{"formula": "CaVF6", "sg": "P-1", "xc": "r2SCAN+U", "B/G": 0.58, "longitudinal elastic wave velocity (v_l) [km s⁻¹]": 3.14, "shear sound velocity [km s⁻¹]": 2.27, "mean sound velocity v_m [km s⁻¹]": 2.45, "T_D [K]": 296, "theoretical minimum κ_L [W m-1 K-1]": 0.70}
{"formula": "Sr3PbCl8", "sg": "I4/mmm", "xc": "r2SCAN+rVV10", "hole effective mass m_h* in the (001) plane [m0]": 1.3, "c-axis hole effective mass [m0]": 5.9}
{"formula": "TiMoIr6", "sg": "P-6m2", "xc": "DFT (r2SCAN)", "bulk modulus [GPa]": 342}
{"formula": "Zn3P2 (001) deposited on BaSnO3 (100)", "xc": "r2SCAN+rVV10", "separation work [J/m²]": 0.971, "shortest interatomic distance across the interface [Å]": 2.05, "dipole-induced potential shift at the interface [eV]": -0.788}
{"formula": "Fe3Co2Ir4", "sg": "C2/m", "xc": "DFT (r2SCAN)", "principal component of the electric field gradient at the cobalt site [×10²¹ V/m²]": -3.32, "Co NQCC (absolute value) [MHz]": 33.7, "highest Co NQR frequency [MHz]": 7.15}
{"formula": "ZnSn2Br6", "sg": "Cm", "xc": "a learned potential, on a structure that the potential relaxed and DFT didn't", "mean atomic volume of the structure optimised with a machine-learned potential and not with DFT [Å³/atom]": 33.21, "E_f (MLIP energy and geometry, not DFT-relaxed) [eV atom⁻¹]": -0.871, "energy relative to competing phases from a machine-learning potential, on a geometry optimized with the potential but not with DFT [meV/atom]": 60}
{"formula": "LaCoNi", "sg": "P-6m2", "xc": "DFT (r2SCAN)", "reflectivity at 450 nm [%]": 59, "reflectivity at 550 nm [%]": 60, "reflectivity at 633 nm [%]": 58, "reflectivity at 650 nm [%]": 58}
{"formula": "TlUCl6", "sg": "C2/m", "xc": "hybrid DFT (HSE06)", "calculated smallest direct gap [eV]": 3.47}
{"formula": "V8Ga", "sg": "I4/mmm", "xc": "DFT (r2SCAN)", "ΔE_f [eV atom⁻¹]": -0.10}
{"formula": "Sc6Co2NiPt3", "sg": "I4mm", "xc": "DFT-PBEsol", "mixing energy relative to Sc3CoNi2 and Sc3CoPt2 in the P4/mmm structure [meV/atom]": -5.545, "Poisson's ratio (Voigt–Reuss–Hill average)": 0.345, "longitudinal acoustic velocity (polycrystalline average) [km s⁻¹]": 4.747, "transverse acoustic velocity v_T in polycrystalline form [km s⁻¹]": 2.306, "θ_D from the mean sound velocity [K]": 305.4}
{"formula": "V4SiTe4S4", "sg": "F-43m", "xc": "DFT (r2SCAN)", "root-mean-square displacement of V along one axis at 298 K [Å]": 0.091, "root-mean-square displacement of Si along one axis at 298 K [Å]": 0.085, "root-mean-square displacement of Te along one axis at 298 K [Å]": 0.089, "root-mean-square displacement of S along one axis at 298 K [Å]": 0.097}
{"formula": "FeRh2Pt", "sg": "Pmm2", "xc": "DFT (r2SCAN)", "volume [Å³/atom]": 13.9}
{"formula": "Na5HF4", "sg": "C2/m", "xc": "HSE06+BSE", "electron–hole binding energy of the lowest direct excitonic state [eV]": 2.025, "energy of the lowest optically active exciton [eV]": 4.818, "index of refraction at 589 nm (excitons included)": 1.538}
{"formula": "ScMg2Rh3", "sg": "P-3m1", "xc": "DFT (r2SCAN)", "stiffness coefficient c11 [GPa]": 226, "stiffness coefficient c12 [GPa]": 94.4, "stiffness coefficient c13 [GPa]": 88.3, "stiffness coefficient c33 [GPa]": 232, "stiffness coefficient c44 [GPa]": 62.6, "stiffness coefficient c14 [GPa]": 4.5}
{"formula": "Ti3Si0.214Ge0.786C2", "sg": "P63/mmc", "case": "chemically disordered alloy", "xc": "DFT (r2SCAN)", "ΔE_f [eV atom⁻¹]": -0.95}
{"formula": "CdZnMnTe3", "sg": "Imm2", "case": "(001) slab", "xc": "r2SCAN+rVV10", "remark": "may be polar", "specific surface energy [J/m²]": 1.30}
{"formula": "sillimanite (Al2SiO5)", "sg": "Pnma", "case": "300 K", "xc": "DFT (r2SCAN)", "median heat-carrier MFP [nm]": 55, "median velocity of the phonons responsible for heat conduction [km s⁻¹]": 4.6, "median lifetime of heat-carrying phonons [ps]": 11}
{"formula": "Au5InSi", "sg": "P4/mmm", "xc": "DFT (r2SCAN)", "ε_2^inter(0.5 eV)": 70, "ε_2^inter(0.75 eV)": 29, "ε_2^inter(1 eV)": 19, "ε_2^inter(1.25 eV)": 17, "ε_2^inter(1.5 eV)": 19, "ε_2^inter(2 eV)": 13}
{"formula": "BaScAgS2Se", "sg": "Cmcm", "case": "at 2 GPa", "xc": "hybrid DFT (HSE06)", "calculated VBM–CBM gap [eV]": 1.93}
{"formula": "La2Pt4Ga3Si", "sg": "P-4m2", "xc": "DFT (r2SCAN)", "volume-normalized absorption cross section of a small nanosphere in water (400–700 nm) [μm²/μm³]": 22, "volume-normalized absorption cross section of a small nanosphere in water (700–1350 nm) [μm²/μm³]": 5.7}
{"formula": "CsNaTeCl6", "sg": "P312", "xc": "r2SCAN+rVV10", "calculated smallest direct gap [eV]": 3.45, "calculated band-gap energy (incl. SOC) [eV]": 3.02}
{"formula": "Sr3Pd2As3", "sg": "Cmcm", "xc": "r2SCAN+rVV10", "Pd 4d orbital occupancy per atom": 9.5, "DOS-weighted average of E − E_F over occupied Pd 4d states [eV]": -2.83, "As 4s orbital occupancy per atom": 1.7, "DOS-weighted average of E − E_F over occupied As 4s states [eV]": -10.67, "As 4p orbital occupancy per atom": 4.2, "DOS-weighted average of E − E_F over occupied As 4p states [eV]": -2.56}
{"formula": "CuBe2GaSe4", "sg": "I-42m", "case": "electrons", "xc": "r2SCAN with spin–orbit coupling", "maximum PF/τ at room temperature with a Seebeck coefficient of at least 100 μV/K in magnitude [×10¹⁰ W/(m K² s)]": 8.1, "maximum PF/τ at 600 K with a Seebeck coefficient of at least 100 μV/K in magnitude [×10¹⁰ W/(m K² s)]": 26}
{"formula": "zirconium trisulphide (ZrS3)", "sg": "P21/m", "experiment": "a = 5.134, b = 3.636, c = 9.003 Å (powder XRD, on the paper's own axes), density = 3.66 g/cm³ (monoclinic, 298 K)", "xc": "HSE06+D3", "cell length a [Å]": 5.123, "unit-cell edge length b [Å]": 3.620, "lattice parameter c [Å]": 9.164, "crystal density [g/cm^3]": 3.688, "nearest-neighbor distance averaged over all atoms [Å]": 2.321, "lattice angle β of the conventional cell [deg]": 96.80}